Experimental results

PdAl (B2, Pm-3m, 2 atoms per cell, phase stable above 700 C) by measurement -> volume of the conventional unit cell 27.82 Å³, or 13.91 Å³ per atom
C5H7N9 (Pc, 42 atoms per cell, 200 K, diffraction) by measurement -> volume of the conventional unit cell 442.5 Å³, or 10.54 Å³ per atom